DFT results

## PtRh6Sn in C2/m, No. 12, 119Sn Mössbauer spectroscopy
r²SCAN results
isomer shift against CaSnO3 or SnO2 (Sn): 1.25 mm/s
quadrupole splitting (Sn): -0.13 mm/s
field gradient Vzz (Sn): 1.46 ×10²¹ V/m²
field gradient's asymmetry (Sn): 0.82

## α-SnSe in Pnma
r²SCAN + spin-orbit coupling results
remark: The undoped crystal's own electrons and holes change the coefficient by 10 μV/K or more up to 10¹⁸ per cm³ at 900 K, and the second set's often at heavier doping and lower temperature too. Those values hang on the gap, and on giving electrons and holes the same relaxation time. r2SCAN usually makes a gap too narrow. HSE06 gives these bands a gap of 1.01 eV
undoped conductivity over relaxation time (a, 600 K): 0.0013 ×10¹⁸ per Ω m s
undoped conductivity over relaxation time (a, 900 K): 0.057 ×10¹⁸ per Ω m s
undoped conductivity over relaxation time (b, 600 K): 0.0023 ×10¹⁸ per Ω m s
undoped conductivity over relaxation time (b, 900 K): 0.069 ×10¹⁸ per Ω m s
undoped conductivity over relaxation time (c, 600 K): 0.0021 ×10¹⁸ per Ω m s
undoped conductivity over relaxation time (c, 900 K): 0.061 ×10¹⁸ per Ω m s

## Ge3MnRh4Sr2 in P-4m2, No. 115
r²SCAN results
quadrupole coupling size (Mn): 16.3 MHz
highest NQR line (Mn): 4.88 MHz

## Ca4Pt2Ag in R-3m
r²SCAN results
wavelength (dip in reflectance): 420 nm
reflectance (dip in reflectance): 31 %

## Rh(001) bonded to SrF2(111)
r²SCAN+rVV10 results
remark: this method failed a lab check: a work of adhesion's change between two substrates
work of separation: 0.64 J/m²
work of adhesion (at most twice the metal's surface energy): 0.64 J/m²
contact angle: 142 degrees

## Ag2Ti4O9 in C2/m, O vacancy, site 4i at 0.48 0 0.14, in equilibrium with the phases into which the crystal would decompose
r²SCAN with HSE06 band edges results
formation energy with Fermi level at valence band top (charge +2): 0.16 eV
formation energy with Fermi level at valence band top (charge +1): 2.02 eV
formation energy with Fermi level at valence band top (charge 0): 3.37 eV
formation energy with Fermi level at valence band top (charge -1): 5.96 eV

## Br4CsOOs in C2/m, No. 12, 189Os Mössbauer spectroscopy
r²SCAN+rVV10 results
isomer shift against a source of ¹⁸⁹Ir (Os): 0.28 mm/s

## CdS3Zn2 in Cc, No. 9, p-type carriers
r²SCAN + spin-orbit coupling results
highest power factor over relaxation time (300 K): 17 ×10¹⁰ W/(m K² s)
highest power factor over relaxation time (600 K): 46 ×10¹⁰ W/(m K² s)
highest power factor over relaxation time (900 K): 73 ×10¹⁰ W/(m K² s)

## Al4Au3Pu2Si2 in Cmmm, No. 65
r²SCAN results
nearest neighbours (Si–Si): 2.41 Å
nearest neighbours (Au–Si): 2.43 Å
nearest neighbours (Au–Al): 2.56 Å
nearest neighbours (Pu–Si): 3.10 Å

## Hf4In3V in P4/mmm, No. 123
r²SCAN results
formation energy: -0.2 eV/atom

## baddeleyite (zirconia), F_i–F_i center
HSE06 results
remark: the host may rearrange around F_i–F_i(0); shallow levels aren't counted
highest stable charge: 0 e

## CuF7FeNa2 in C2/c, No. 15
r²SCAN+U results
energy above hull: 7 meV/atom
density: 3.59 g/cm³

## Li6MoN4 in P42/nmc, No. 137
r²SCAN results
strongest infrared line: 459 cm-1
strongest infrared line's intensity: 2452 km/mol
total infrared intensity: 8537 km/mol
highest polar longitudinal frequency: 882 cm-1

## ordered MgSe0.25Te0.75 in R3m, No. 160, -2.4% equibiaxial strain in (0001)
evGW0@r²SCAN results
calculated smallest direct gap: 3.559 eV

## C2H10Li2N2O8S2 in C2/c
r²SCAN+rVV10 results
rms displacement at 298 K (H, a): 0.183 Å
rms displacement at 298 K (H, b): 0.206 Å
rms displacement at 298 K (H, c): 0.178 Å
rms displacement at 298 K (S, a): 0.106 Å
rms displacement at 298 K (S, b): 0.098 Å
rms displacement at 298 K (S, c): 0.094 Å

## ordered Mg0.5Zn0.5O in R-3m, No. 166
HSE06 results
calculated band gap: 3.5 eV
experiment: Mg0.5Zn0.5O (alloy): band gap 4.5 eV (film)

## C14H16Cl2N2O6 in P-1, No. 2, P = 4 GPa
r²SCAN+D3(BJ) results
longest distance from N to its first shell of neighbours: 1.017 Å
change in volume: -15.41 %

## HfZr3Co4Pt4In4 in P-43m, spins tetrahedral
GGA-PBEsol results
magnetic moment: 0.0 μB/atom

## CrRh5Zn4 in P4/mmm, No. 123
r²SCAN results
plasma frequency: 4.31 eV
rms Fermi velocity: 4.19 ×10⁵ m/s
resistivity times mean free path: 12.3 ×10⁻¹⁶ Ω m²
lowest plasma frequency: 3.72 eV
highest plasma frequency: 4.58 eV
resistivity times mean free path along best axis: 11.1 ×10⁻¹⁶ Ω m²

## 2H-tungsten disulfide, Ta_W–V_S center
r²SCAN results
binding energy (positive if they attract) (Ta_W(-1) + v_S(0) → Ta_W–v_S(-1)): 0.05 eV

## CsI6PuV in P312, No. 149
r²SCAN+U+rVV10 results
magnetic moment: 0.9 μB/atom

## zinc-blende InP in F-43m, Na on In's site
the study of a defect (r²SCAN+rVV10, along one configuration coordinate) results
width of the defect's emission band at half its height, at 300 K: 0.30 eV
defect's Huang-Rhys factor: 14.8

## MgPd2Cd3 in P6/mmm
WC results
density of states within about 0.2 eV of the Fermi level: 0.399 states/eV per atom

## EuHIS in P63mc, No. 186
r²SCAN+rVV10 results
field gradient Vzz (Eu): 12.2 ×10²¹ V/m²
field gradient's asymmetry (Eu): 0.00
quadrupole coupling size (Eu): 267 MHz
highest NQR line (Eu): 80.2 MHz
field gradient Vzz (H): 2.22 ×10²¹ V/m²
field gradient's asymmetry (H): 0.00

## AgMo6Pt in Pm-3, No. 200
EAM (force field) results
lowest optical phonon at the zone centre (negative if imaginary): 100.1 cm⁻¹

## LaRu3B2 in P6/mmm
HSE06 results
volume: 13 Å³/atom
experiment: volume 13.63 Å³/atom (diffraction)

## O7Sn2Sr3 in I4/mmm, No. 139
r²SCAN results
highest polar longitudinal frequency: 778 cm-1

## ZnSnSb2(110)/ScPdSb(110) stack
r²SCAN+rVV10 with HSE06 band edges results
valence offset (film less substrate): -0.43 eV
conduction offset (film less substrate): -0.47 eV

## VIrAl2 in Fm-3m
r²SCAN results
colour CIELAB (L*): 63
colour CIELAB (a*): -2
colour CIELAB (b*): -8
colour CIELAB (C*): 8

## Sr2Ti6O13 in C2/m
r²SCAN+U results
nearest neighbours (Ti–O): 1.79 Å
nearest neighbours (Sr–O): 2.60 Å

## In4Sc3Zr2 in C2/m, No. 12
r²SCAN results
volume: 23 Å³/atom

## Nb4Zn5 in I4/mmm
r²SCAN results
states at the Fermi level: 0.78 per eV per atom